DFT results

## Fr2KNiF6 (francium potassium nickel fluoride) [I4/mmm]
r2SCAN+U results
conduction-band effective mass: 6.70 m_0

## intermetallic YIr2Al3 [P6/mmm]
DFT-r2SCAN results
total spin moment (SOC included): 0.40 μB per formula unit

## Rb2In2Te6O16 [P-1], O-site vacancy, 2i site at (0.27, 0.89, 0.15)
r2SCAN with HSE06 band edges results
remark: further charges may be stable
0–0 transition energy for hole capture starting from charge state 0: 2.21 eV
E_rel (h⁺ capture at q = 0): 0.90 eV
average vibrational quantum for hole capture by a center of charge 0: 49 meV
classical barrier for nonradiative hole capture in charge state 0: 0.48 eV
photoluminescence peak energy for radiative recombination of a valence-band hole with the defect in charge state 0: 1.31 eV
emission bandwidth at 300 K for hole capture by a center of charge 0: 0.57 eV

## tetragonal GeO2(110) on rock-salt MgO(100), coincidence cell 2
r2SCAN+rVV10 results
work of separation (WoS): 0.717 J/m2
shortest nearest-neighbour distance across the interface: 2.15 Å
dipole potential step across the interface: 0.308 eV

## ZrPt9In2 [P4/mmm]
DFT-r2SCAN results
average volume per atom: 16 A^3/atom

## AlSb (aluminum antimonide) [P63/mmc], (0001) plane strained biaxially by +1%
DFT-r2SCAN results
calculated energy band gap: 0.0 eV
measured: unstrained AlSb (F-43m): band gap 1.6 eV

## BiFe2Cl8 (bismuth iron chloride) [C2/m]
r2SCAN+U+rVV10 results
mean Fe spin magnetic moment including the spin polarization it induces: 4.5 μB

## PtSrSbO6 [P312]
DFT-r2SCAN results
calculated Eg (insulating spin channel): 3.00 eV

## intermetallic MnRhGa [Pnma]
DFT-HSE06 results
remark: not the ground state
magnetization M: 1.3 Bohr magnetons per atom

## EuCa3Cl4F4 [P4mm]
r2SCAN+U results
mean Eu spin magnetic moment including the spin polarization it induces: 6.99 μB

## intermetallic Ni7Rh [Fm-3m]
DFT-r2SCAN results
Vzz(Rh): 0.00 ×10²¹ V/m²

## Ba2UO10P2 [C2/m]
DFT-r2SCAN results
P–O nearest-neighbor distance: 1.52 Å
U–O nearest-neighbor distance: 1.79 Å
Ba–O nearest-neighbor distance: 2.66 Å